Calculated properties

| Compound | Symmetry | Case | Method | Remark | Result | lab value |
|---|---|---|---|---|---|---|
| YMg3Pd4 | P4/mmm | - | r2SCAN meta-GGA | - | unscreened Drude plasma energy 5.34 eV; lowest of the three principal unscreened plasma energies 2.73 eV; energy of the lowest plasmon mode 10.95 eV; LSPR quality factor −ε′/ε″ (λ = 633 nm) 0.85; solar energy absorption of an opaque layer 29 %; T_vis of a 10 nm film 40 % | - |
| Sc2PtSi3 | Fmmm | - | r2SCAN meta-GGA | - | ε_2^inter(0.5 eV) 24; ε_2^inter(0.75 eV) 24; ε_2^inter(1 eV) 18; ε_2^inter(1.25 eV) 16; ε_2^inter(1.5 eV) 16; ε_2^inter(2 eV) 24 | - |
| La3Ni3In8 | C2/m | - | r2SCAN meta-GGA | - | ε_2^inter(3 eV) 16; ε_2^inter(5 eV) 7.7 | - |
| BaFeCoP2 | I-4m2 | - | DFT (PBEsol) | - | lowest optical phonon frequency at Γ (imaginary shown as negative) 103.2 cm^-1 | - |
| Ba4O3 | P-43m | (100) surface, ending in half a plane of O over 2 Ba, from the bulk band edges | r2SCAN+rVV10 | - | surface electron affinity (EA) 2.26 eV | - |
| PrTeCl | P4/nmm | (001) facet, Te termination above Pr, from the bulk band edges | r2SCAN+rVV10 | 4f levels left out | surface ionisation energy 5.85 eV | - |
| Sr2SnS3 | Immm | - | r2SCAN + SOC | - | intrinsic Seebeck coefficient at 900 K -282 uV/K | - |
| GeSi3 | P-4m2 | - | r2SCAN meta-GGA | - | vibrational free energy at 50 K 56 meV/atom; vibrational free energy at 100 K 54 meV/atom; vibrational free energy at 200 K 44 meV/atom; vibrational free energy at 298 K 26 meV/atom; vibrational free energy at 600 K -69 meV/atom; vibrational free energy at 1000 K -251 meV/atom | - |
| BaSrZr2O6 | P4/mmm | - | r2SCAN meta-GGA | - | ab-plane effective electron mass 0.57 m_0; electron effective mass along c 0.54 m_0 | - |
| silicon yttrium aluminum oxynitride glass (Y/(Si+Y+Al) = 0.21, Al/(Si+Y+Al) = 0.07, N/(N+O) = 0.5) | - | - | r2SCAN+rVV10 | a learned potential made the glass | average Born effective charge of Al 2.73 e; average Born effective charge of N -2.36 e; average Born effective charge of O -2.03 e; average Born effective charge of Si 3.21 e; average Born effective charge of Y 3.68 e | - |
| IrH2F6 | P21/c | - | r2SCAN+rVV10 | - | hull distance 30 meV/atom; cohesion energy 3.55 eV/atom; mass density 5.33 g/cm3; formation energy with SOC -1.620 eV/atom; spin-orbit-corrected cohesive energy E_coh 3.49 eV/atom | - |
| Si3P4 | C2/m | - | r2SCAN meta-GGA | - | volume 23.5 Å^3/atom | - |
| Cr2MoCo | Fm-3m | - | SCAN+rVV10 | doubtful | average DOS within approximately ±0.4 eV of the Fermi level 0.917 states/eV per atom; spin polarization near the Fermi level 56.60 %; maximum atom-resolved spin moment 1.474 μ_B | - |
| Ba5ZnIn2 | Pbam | - | r2SCAN meta-GGA | - | density of states at the Fermi level 0.56 per eV per atom | - |
| MnPdPtO6 | P-31c | - | r2SCAN meta-GGA | - | net magnetic moment μ 0.00 μB/atom | - |
| hexagonal LiO | P63/mmc | ε_biax = +2% in the (11-20) plane, all other strains zero | HSE06 hybrid DFT | - | computed E_g (direct) 4.322 eV | unstrained LiO (P63/mmc): optical gap = 3.0 eV (powder, 295 K, UV/Vis diffuse reflectance) |